Computed values

r2SCAN gives Dy3 Ga1 O6 in Cmc21, no. 36 a refractive index for light polarized along the a axis of 1.961, an index of refraction for b-polarized light of 1.957 and a refractive index for polarisation parallel to the c-axis of 1.995.
LDA predicts that Pb4Se2STe in Cmmm has a bulk elastic modulus of 58 GPa.
HSE06 gives a (110)-oriented surface of Co2 Ta1 Ti1 in P4/mmm, no. 123 (d_slab = 4.0 Å) a calculated band-gap energy of 0.00 eV.
r2SCAN gives Au1 Cs1 H3 K1 in P63/mmc, no. 194 a K quadrupolar coupling magnitude of 0.388 MHz, a highest zero-field quadrupole resonance frequency of the K nuclei of 0.194 MHz, a hydrogen electric field gradient (V_zz) of 0.86 ×10²¹ V/m², a hydrogen electric field gradient (EFG) asymmetry parameter of 0.16, a H quadrupolar coupling magnitude of 0.060 MHz and a highest zero-field quadrupole resonance frequency of the H nuclei of 0.047 MHz.
HSE06 gives Ni1 Pt2 Ta1 in Pmmn, no. 59 a DOS within ~0.4 eV of E_F of 0.351 states/eV per atom.
r²SCAN + SOC gives n-type carriers in S6 Sn1 Te2 in C2/m, no. 12 (remark: The undoped crystal's own electrons and holes change the coefficient by 10 μV/K or more up to 10¹⁹ per cm³ at 900 K, and the second set's often at heavier doping and lower temperature too. Those values hang on the gap, and on giving electrons and holes the same relaxation time. r2SCAN usually makes a gap too narrow. HSE06 gives these bands a gap of 1.13 eV) a highest power factor normalised by the relaxation time at 300 K with a Seebeck coefficient of magnitude no less than 100 microvolts per K of 5.8 ×10¹⁰ W/(m K² s).
r2SCAN predicts that B2 V3 in P4/mbm, no. 127 (at 300 kelvin) has a third-order force as a percentage of the second-order force for classical thermal displacements of 10, a four-phonon scattering as a percentage of all scattering of heat-carrying phonons of 1 and a coherence contribution to lattice thermal conductivity in percent of 0.00.
r2SCAN gives Be2 Se3 Zn1 in Cc, no. 9 an elastic tensor component C44 of 40.7 GPa, an elastic tensor component C55 of 39.8 GPa, an elastic tensor component C66 of 49.7 GPa, an elastic tensor component C15 of 13.2 GPa, an elastic tensor component C25 of -12.3 GPa and an elastic tensor component C35 of 0.9 GPa.
r2SCAN predicts that Ga1 Hf1 Pd1 in P63/mmc, no. 194 has a mean Bader charge on hafnium atoms of 1.45 e, a mean Bader charge on palladium atoms of -1.21 e and a mean Bader charge on gallium atoms of -0.24 e.
r²SCAN+rVV10 gives Co1 I6 Sr2 in C2/m, no. 12 an enthalpy of formation of -1.60 eV/atom.
LDA predicts that the (010) surface of YMoN3 in Pmc21 (11.8 Å film) has a CBM depth below vacuum of 4.16 eV.
r2SCAN gives Bi1 La1 O1 Zn1 in P4/nmm, no. 129 a cell volume per atom of 22.3 A^3/atom.
r2SCAN gives N6 Rb2 Re2 Th1 in C2/m, no. 12 a Th quadrupolar coupling magnitude of 1026 MHz, a highest zero-field quadrupole resonance frequency of the Th nuclei of 292 MHz, a rhenium electric field gradient (V_zz) of 39.1 ×10²¹ V/m², a rhenium electric field gradient (EFG) asymmetry parameter of 0.05, a Re quadrupolar coupling magnitude of 1832 MHz and a highest zero-field quadrupole resonance frequency of the Re nuclei of 549 MHz.
PBEsol predicts that Co2 Fe1 Pd1 in P4mm, no. 99 (remark: without LO-TO splitting) has a maximum zone-center phonon frequency (no LO-TO splitting) of 285 cm^-1.
MS-PBEl gives Cr3Si-type V3Pt a cell volume per atom of 13.6 A^3/atom. Experiment gives it a volume of 13.89 Å³/atom (diffraction).
r²SCAN+rVV10 gives La3 N1 Se3 in Pnma, no. 62 a La 5d electron count per atom (filled states) of 1.7, a lanthanum 5d band centre (filled states only, valence band top at zero) of -2.29 eV, a La 4f electron count per atom (filled states) of 0.2, a lanthanum 4f band centre (filled states only, valence band top at zero) of -1.08 eV, a N 2p electron count per atom (filled states) of 3.9 and a nitrogen 2p band centre (filled states only, valence band top at zero) of -1.07 eV.
r2SCAN predicts that ordered Ta0.25Nb0.75S2 in P-6m2, no. 187 has an E_p,mid/E_p,max of the three principal plasma energies of 1, a flat-surface solar absorptance of 70 %, a localized surface plasmon resonance quality factor −ε_1/ε_2 at 1064 nm of 0.00, a power reflection coefficient at 1064 nm of 22 % and a reflectance difference between polarizations at 1064 nm of 11 points.
PET-OMat-S (machine-learned potential) gives B1 Sc3 in R-3m, no. 166 a cell volume per atom of 20.8 A^3/atom.
r²SCAN+rVV10 gives aluminum monotelluride in R-3m, no. 166 an average electron effective mass of 0.42 m₀.
HSE06 predicts that Li on Al's site next to interstitial H in wurtzite AlN in P63mc has an E_bind (energy released on pairing) for p-type limit, E_F = E_v of 0.95 eV, an E_bind (energy released on pairing) for E_F = E_v + E_g/2 of 2.74 eV, an E_bind (energy released on pairing) for n-type limit, E_F = E_c of -0.86 eV and an E_bind (energy released on pairing) for neutral pair from neutral constituents of 4.99 eV.
LDA gives SnPbZn2SeTe3 in Pm a Debye temperature from elastic wave velocities of 178.1 K.
r2SCAN gives Ag2 Bi1 Ga1 S4 in Pmn21, no. 31 a rigidity modulus of 13.1 GPa, a Young's modulus of 35.8 GPa, a negative ratio of transverse to axial strain of 0.37, a ρ_calc of 5.38 g/cm3, a B of 40.7 GPa and a universal anisotropy factor A_U of 1.4.
r2SCAN gives Ho2 In8 Rh1 in P4/mmm, no. 123 a N_5d(E_F) of Ho in states/(eV·Ho atom) of 0.45, a N_4d(E_F) of Rh in states/(eV·Rh atom) of 0.39, a N_5s(E_F) of In in states/(eV·In atom) of 0.085 and a N_5p(E_F) of In in states/(eV·In atom) of 0.23.
r2SCAN gives a (0001)-oriented surface of Cu1 Dy3 Ge1 S7 in P63, no. 173 (top layer half a layer of S, then S and, on the other side, top layer half a layer of S, then Cu) an average surface energy of 0.83 J/m2 and a mean surface stress (f_xx + f_yy)/2 (tension positive) of 0.4 N/m.
r2SCAN predicts that RhPdSn2 in Pmc21 has a real permittivity ε′ at 633 nm of -0.47 and an absorptive part ε_2 of the complex permittivity for 633 nm light of 21.
r2SCAN gives a (01-12)-oriented surface of In1 Ru5 Sc4 in R-3m, no. 166 an E_vac − E_F of 3.48 eV.
r2SCAN gives F on O's site next to a vacancy of Si in Si2N2O in Cmc21 a (1-/2-) defect level above the top of the valence band of 2.19 eV.
r²SCAN + SOC predicts that Cd1 Ga1 P1 S1 in R3m, no. 160 has a Seebeck coefficient S of the undoped material at 900 K of -546 uV/K.
r2SCAN predicts that Fe3 Ni1 Zr2 in P63/mmc, no. 194 has a N_4d(E_F) of Zr in states/(eV·Zr atom) of 0.47, a N_3d(E_F) of Fe in states/(eV·Fe atom) of 0.56 and a N_3d(E_F) of Ni in states/(eV·Ni atom) of 0.63.
r²SCAN+rVV10 predicts that In3 Sn1 Te6 Y2 in C2/m, no. 12 has a nearest-neighbour Y–Te distance of 3.07 Å, a nearest-neighbour Sn–Te distance of 3.17 Å and a nearest-neighbour In–Te distance of 3.19 Å.
r2SCAN gives CoRu3Ga4 in Im-3m a largest site-resolved magnetic moment of 1.22 Bohr magnetons, a magnetic polarization J of 0.00 T, an abs((N_↑ − N_↓)/(N_↑ + N_↓)) at E_F of 0.00 % and an energy gain of the FM state over the most stable alternative spin configuration of -97 meV per magnetic atom.
r2SCAN gives LaMg2Ag4 in I4/mmm (remark: doubtful) a DOS within ~0.2 eV of E_F of 0.536 states/eV per atom.